Calculated properties

crystal, space group, case, method, remark, result, measured
Be3Al2Si6O18 beryl, -, -, PBE, -, enthalpy of formation -2.81 eV/atom, "formation enthalpy -9007 kJ/mol (beryl, 298 K)"
FeSi2, C2/m, -, r²SCAN, -, volume per atom 12.0 Å3/atom, FeSi2 (P4/mmm): volume 12.47 Å³/atom (diffraction)
Gd2BaTe4, "Pnma, orthorhombic", -, r2SCAN+rVV10, -, elastic stiffness constant C44 26.4 GPa; elastic stiffness constant C55 16.2 GPa; elastic stiffness constant C66 21.9 GPa, -
Ta2Si (ditantalum silicide), "I4/mmm, tetragonal", -, HSE06, -, volume per atom 16.4 Å3/atom, -
IrSr2BaO6, "P21/c, monoclinic", -, r²SCAN, -, main component Vzz of the EFG tensor at Ba -14.7 ×10²¹ V/m²; (Vxx − Vyy)/Vzz at the Ba site 0.28; magnitude of CQ(Ba) 84.2 MHz; highest Ba NQR frequency 42.6 MHz; main component Vzz of the EFG tensor at Sr -6.27 ×10²¹ V/m²; (Vxx − Vyy)/Vzz at the Sr site 0.94, -
BiInS, "C2/m, monoclinic", "two-dimensional structure, number of layers: 5", r2SCAN+D3(BJ), -, cleaving energy 0.38 J m⁻², -
ordered Mg0.4Cd0.6Se, "I-4m2, tetragonal", interstitial Cd, r2SCAN+rVV10 with HSE06 band edges, further charges may be stable, (1+/2+) defect level below the bottom of the conduction band 0.17 eV; (0/1+) defect level above the top of the valence band 2.22 eV; (0/1+) defect level below the bottom of the conduction band 0.04 eV, -
AuZn2Ga, P4/mmm, -, vdW-DF3-opt1, -, volume per atom 15.8 Å3/atom, -